Compound, Symmetry, Case, Functional, Remark, Result, measured
Fe(H3PO4)2(H2PO4)2, P-1, -, r²SCAN+U+rVV10 shifted to the HSE06 gap, -, zero-frequency electronic refractive index 1.58; clamped-ion dielectric permittivity ε(∞) 2.49; refractive index n (λ = 589 nm) 1.59; optical birefringence (λ → ∞) 0.061; double refraction for 589 nm light 0.062; Abbe number Vd 77, -
Cs4PoO4, P-1, -, r²SCAN+rVV10, -, conduction-band density-of-states effective mass 4.1 m_e; effective conduction band density of states (300 K) 2.1e+20 cm⁻³; energy offset of the second conduction band from the first 0.23 eV; effective mass (holes) 20 m_e; hole density-of-states effective mass 14 m_e; valence band effective density of states Nv at 300 K 1.3e+21 cm⁻³, -
BaPdIn2Sn, I4mm, -, r2SCAN meta-GGA, -, real relative permittivity (n² − k²) at 633 nm -2.4; imaginary part of the relative permittivity at 633 nm 22, -
Pt5Zn4Al, P4/mmm, -, r2SCAN meta-GGA, -, platinum 5d density of states at the Fermi energy per eV per platinum atom 0.16; zinc 3d density of states at the Fermi energy per eV per zinc atom 0.007; aluminum 3p density of states at the Fermi energy per eV per aluminum atom 0.21, -
Sc2AgGa3, Pmm2, -, BLYP, -, atomic volume 19.4 Å³ per atom, -
Sc2CSb, P63/mmc, on the lattice of Ti2CSb, DFT (PBEsol), -, lowest zone-center optical phonon frequency (negative if imaginary) 90.75 cm^-1, -
Ti3CrCN, Amm2, spins up-up-down, WC, -, electronic density of states near the Fermi level (within about 0.4 eV) 0.597 states/eV per atom; spin polarization around the Fermi energy -0.69 %; highest spin magnetic moment among all atomic sites 0.414 μ_B, -
Sc3Zr3RuTe2, P-62m, -, r2SCAN meta-GGA, -, ρ 6.41 g/cm^3, -
CdIn4Sb4S, R3m, -, HSE06 hybrid DFT, doubtful: the gap is so narrow that the bands may be inverted, hole eff. mass (directional harmonic avg.) 0.062 m_e, -
La2ScPd4Si3, P-4m2, -, r2SCAN meta-GGA, -, unscreened Drude ħω_p 3.40 eV; minimum unscreened ħω_p over polarizations 2.46 eV; lowest volume plasmon energy Ep 13.86 eV; LSPR quality factor −ε′/ε″ (λ = 633 nm) 0.04; solar absorptance of an opaque sample 46 %; T_lum (film thickness 10 nm) 34 %, -
EuPaIr2, Pmmn, Ir-193 Moessbauer spectrometry, r2SCAN meta-GGA, -, Ir Mössbauer shift δ (w.r.t. Ir metal) 2.77 mm/s, -
NiIr2, Immm, -, BEEF-vdW, -, ρ 18.16 g/cm^3; decomposition energy (negative if stable) 6 meV/atom; Fermi-level density of states 1.16 per eV per atom, -
scandium fluoride, P3121, -, r2SCAN meta-GGA, -, atomic volume 12.7 Å³ per atom, "ScF3 (Pm-3m): volume = 16.15 Å³/atom (300 K, diffraction)"
Ge9Si, R3m, -, PET-OMat-S (machine-learned potential), without LO-TO splitting, highest phonon wavenumber at q = 0 (without LO–TO splitting) 375 cm^-1, -
RbBa2IrO4, I4/mmm, -, r2SCAN meta-GGA, -, in-plane (ab) electron effective mass 4.5 m_e; electron effective mass along c 21 m_e, -
gallium phosphide, F-43m, "H hopping between interstitial positions, zinc-blende, q=+1", r2SCAN meta-GGA, -, three-dimensional migration energy 0.77 eV, -
YbIr, -, "film with its surfaces parallel to the (110) planes, ≈12 Å thick, Ir → Pd substitution at the outermost Ir sites", DFT-LDA, -, work function Φ 3.68 eV, -
half-Heusler TiPdSn, F-43m, at 600 K, r2SCAN meta-GGA, -, force from third-order IFCs as % of that from second-order IFCs at classical thermal displacements 22; 100 × τ_4ph⁻¹/τ_total⁻¹ for heat-carrying modes 9; tunnelling contribution as a percentage of thermal conductivity 1, -
Lu2Co3Si5, C2/c, -, r2SCAN meta-GGA, -, elastic stiffness C44 99.1 GPa; elastic stiffness C55 88.5 GPa; elastic stiffness C66 114 GPa; elastic stiffness C15 9.8 GPa; elastic stiffness C25 2.1 GPa; elastic stiffness C35 0.0 GPa, -
Li2Co3F8, C2/m, -, r²SCAN+U, -, net spin moment 0.69 μB/atom, -
ScPb2TaO6, P4/mmm, at 4 GPa, vdW-DF-cx, doubtful, hole eff. mass (directional harmonic avg.) 0.473 m_e, -
CoPt5Sb, P4/mmm, -, r2SCAN meta-GGA, -, ħω_p 3.92 eV; root mean square (RMS) electron velocity on the Fermi surface 4.70 ×10⁵ m/s; ρ0λ product 16.9 ×10⁻¹⁶ Ω m²; smallest principal plasma frequency 3.85 eV; highest plasma frequency ωp in any direction 4.06 eV; product of resistivity and electron mean free path along the most favourable axis 16.7 ×10⁻¹⁶ Ω m², -
FeMo3S4, P-1, -, r2SCAN meta-GGA, -, me* 5.10 m_e, -
sulvanite Cu3NbSe4, P-43m, -, r²SCANh, -, computed direct band gap 2.66 eV, "smallest direct gap = 2.45 eV (powder, optical absorption)"
La2PtGe, P21/m, -, r2SCAN meta-GGA, -, interband imaginary permittivity ε″ at 0.5 eV 35; interband imaginary permittivity ε″ at 0.75 eV 34; interband imaginary permittivity ε″ at 1 eV 30; interband imaginary permittivity ε″ at 1.25 eV 24; interband imaginary permittivity ε″ at 1.5 eV 21; interband imaginary permittivity ε″ at 2 eV 18, -
Ce5Mn2B6, R-3m, -, r2SCAN meta-GGA, -, net spin moment 0.00 μB/atom, -
Au2Ag8InSb, C2/m, -, r2SCAN meta-GGA, -, a-axis lattice constant 8.315 Å; lattice parameter b 8.247 Å; length of lattice vector c 6.731 Å; ρ 11.28 g/cm^3; mean distance to the closest neighbouring atom 2.906 Å; conventional-cell β 107.7 degrees, -
Ag2US3, C2/m, -, r2SCAN meta-GGA, -, heat of formation -0.94 eV per atom, -
Tl2WBr6, I4/m, "(101) slab, 17.6-Å-thick slab", r2SCAN meta-GGA, -, surface energy per unit area 0.08 J m-2, -
lead uranate, Pbcm, -, r2SCAN meta-GGA, -, F_vib(50 K) 49 meV/atom; F_vib(100 K) 45 meV/atom; F_vib(200 K) 28 meV/atom; F_vib(298 K) 3 meV/atom; F_vib(600 K) -114 meV/atom; F_vib(1000 K) -326 meV/atom, -
SnGeO3, C2/c, -, HSE06 hybrid DFT, -, computed direct band gap 2.78 eV; computed band gap with SOC 2.33 eV; computed minimum direct band gap with spin-orbit coupling 2.77 eV, -
Rb2KRhF6, Fm-3m, -, rev-vdW-DF2, -, atomic volume 17.8 Å³ per atom, volume = 17.48 Å³/atom (diffraction)